formula, space group, case, functional, volume per atom [Å^3/atom], experiment
VTl3Se4, "I-43m, No. 217", -, DFT-PBEsol, 28, -
B2 LaMg, "Pm-3m, No. 221", -2% [001] uniaxial strain, DFT-r2SCAN, 31, unstrained LaMg (Pm-3m): volume 31.17 Å³/atom (diffraction)